Simulation summary

| formula | symmetry | case | theory | remark | result | measured |
|---|---|---|---|---|---|---|
| B1 NaI(110)/cubic ScNiBi(110) stack, fit 2 | - | - | r²SCAN+rVV10 with HSE06 band edges | - | valence offset (film less substrate) -3.74 eV; conduction offset (film less substrate) 0.521 eV | - |
| orthorhombic ordered Zr0.75Hf0.25O2 | Pmm2 | +1.5% shear strain between [100] and [010] | PBEsol | - | mean distance to the nearest neighbour 2.070 Å; shortest distance from Hf to its first shell of neighbours 2.062 Å; longest distance from Hf to its first shell of neighbours 2.062 Å | - |
| zinc(II) oxide | - | O-site N (NO) | HSE06 | the host may rearrange around N_O(+3) | net spin moment (charge +3) 2 μB | - |
| monoclinic AlLaTe2 | Pm | - | r²SCAN+rVV10 | - | bulk modulus 53 GPa | - |
| ZrV4Hf | F-43m | - | r²SCAN | - | calculated band gap 0.00 eV | - |
| I41/amd ThCl4(101) on Pbcn AlTaO4(001) | - | - | r²SCAN+rVV10 | - | work of separation 0.447 J/m²; shortest distance across 2.37 Å; interface dipole 0.787 eV | - |
| monoclinic AuAg2Ca2 | C2/m | - | r²SCAN | - | interband ε2 (3 eV) 4.8; interband ε2 (5 eV) 4.0 | - |
| rhombohedral ErNaS2 | R-3m | - | r²SCAN | - | shear modulus 35.2 GPa; Young's modulus 86.1 GPa; Poisson ratio 0.22; density 4.78 g/cm³; hydrostatic bulk modulus 50.2 GPa; universal anisotropy index 0.41 | - |
| triclinic Ag3NiCo3Ru | P1 | P1 order with 43% unlike pairs | PBEsol | - | formation energy 0.33 eV per atom | - |
| tetragonal ordered Mg0.4Cd0.2Zn0.4Te | I-4m2 | - | r²SCAN+rVV10 | - | volume 31.5 Å³ per atom | - |
| triclinic Ta2PtTe6 | P-1 | - | vdW-DF | - | density of states within about 0.2 eV of the Fermi level 0.488 states/eV per atom | - |
| Ga3BP4 | P-4m2 | - | r²SCAN | - | calculated band gap 0.90 eV | - |
| tetragonal AgTiZr | I4mm | - | r²SCAN | - | shear modulus 46 GPa; Young's modulus 123 GPa | - |
| orthorhombic Pb5Ba3 | Cmcm | - | r²SCAN | - | interband ε2 (0.5 eV) 37; interband ε2 (0.75 eV) 23; interband ε2 (1 eV) 22; interband ε2 (1.25 eV) 18; interband ε2 (1.5 eV) 23; interband ε2 (2 eV) 23 | - |
| KMn(CO3)F | P-6c2 | - | r²SCAN+U | - | energy above hull 0.0 meV/atom; density 3.00 g/cm³ | - |
| tetragonal RhTaCa | P4/nmm | - | r²SCAN | - | permittivity at 633 nm (ε1) 6.7; permittivity at 633 nm (ε2) 16 | - |
| hexagonal AlZnCe3S7 | P63 | - | r²SCAN | - | electron density of states mass 11 m_e; effective density of conduction states at 300 K 8.6e+20 per cm³; distance to the next conduction band of its spin 0.00 eV; distance to the conduction bottom of the other spin 0.55 eV; hole density of states mass 33 m_e; effective density of valence states at 300 K 4.8e+21 per cm³ | - |
| brannerite-type Ti2PuO6 | - | - | r²SCAN+U | - | energy above hull 2 meV/atom; density 6.48 g/cm³ | - |
| SrPd2Al3 | P6/mmm | - | r²SCAN | - | width of hyperbolic range 0.00 eV; mean interband ε2 from 800 to 2500 nm 43 | - |
| rhombohedral Sm3CeLi4S8 | R-3m | - | r²SCAN | - | electron mass (in the ab plane) 0.54 m_e; electron mass (along c) 0.60 m_e | - |
| PrNbO4 | C2/c | - | HSE06 | - | density 6.04 g/cm³; energy above competing phases -93 meV/atom | - |
| D022 titanium trialuminide | I4/mmm | - | r²SCAN | - | formation energy -0.44 eV per atom | formation enthalpy -147.7 kJ/mol (298 K, direct reaction calorimetry) |
| tetragonal HfK2Br5I | I4mm | on the lattice of Tl2HfBr5I | SCAN | - | calculated band gap 3.01 eV | - |
| CuInSiTe4 | I-4 | - | HSE06 | - | calculated band gap 1.75 eV | - |
| tetragonal Cu5Pd4Ni | P4/mmm | - | r²SCAN | - | reflectance (450 nm) 57 %; reflectance (550 nm) 62 %; reflectance (633 nm) 65 %; reflectance (650 nm) 65 % | - |
| orthorhombic InBPAs | Pmm2 | neutral In vacancy (VIn), 32-atom cell, from the pure elements | TM | doubtful: it includes the strain energy of another functional's geometry | formation energy 0.07 eV | - |
| monoclinic BaAs3 | C2/m | -0.8% biaxial strain in the (001) plane | PBEsol | - | volume 26.3 Å³ per atom | - |
| 1L-Mo0.75W0.25S2/1L-WS2 | - | - | r²SCAN+rVV10 with HSE06 band edges | - | electron barrier from the lower sheet into the upper -0.270 eV | - |
| orthorhombic germanium(II) oxide | Pca21 | - | r²SCAN | - | band gap's slope at 300 K (by vibrations at a fixed lattice) -0.58 meV/K; band gap's zero point shift (by vibrations at a fixed lattice) -243 meV; band gap's shift at 300 K (by vibrations at a fixed lattice) -357 meV | - |
| trigonal W3S2Se2Te2 | P3m1 | - | rev-vdW-DF2 | - | calculated band gap 0.58 eV | - |
| wurtzite zinc(II) selenide | - | native Se interstitial (Se_i), in the growth that favours it most | r²SCAN with HSE06 band edges | - | formation energy with Fermi level at valence band top (charge +2) 1.94 eV; formation energy with Fermi level at valence band top (charge +1) 1.83 eV; formation energy with Fermi level at valence band top (charge 0) 2.33 eV; formation energy with Fermi level at valence band top (charge -1) 5.11 eV; formation energy with Fermi level at valence band top (charge -2) 7.37 eV | - |
| tetragonal Cu2SrSiS4 | P-42c | - | PET-OMat-S (machine-learned potential) | - | highest zone-centre vibration of the computed cell 465.3 cm⁻¹; energy relative to the I-42m order 122.3 meV/atom | - |